Aluminum (Al) has an electron affinity of 0.43 eV.

The electron affinity of arsenic (As) is 0.80 eV.